{"formula": "PuAs (NaCl type, Fm-3m, Z = 4)", "source": "experimental", "unit cell volume": "200.9 Å³, or 25.11 Å³ per atom"}
{"formula": "NpAs2 (ZrSiS type, P4/nmm, 6 atoms per cell)", "source": "experimental", "unit cell volume": "127.4 Å³, or 21.23 Å³ per atom"}
{"formula": "LaPtSi (I41md, 12 atoms per cell, polycrystal, powder XRD)", "source": "experimental", "unit cell volume": "262.4 Å³, or 21.87 Å³ per atom"}
{"formula": "NiBr2 (R-3m, hexagonal axes, 9 atoms per cell, diffraction)", "source": "experimental", "unit cell volume": "220.1 Å³, or 24.46 Å³ per atom"}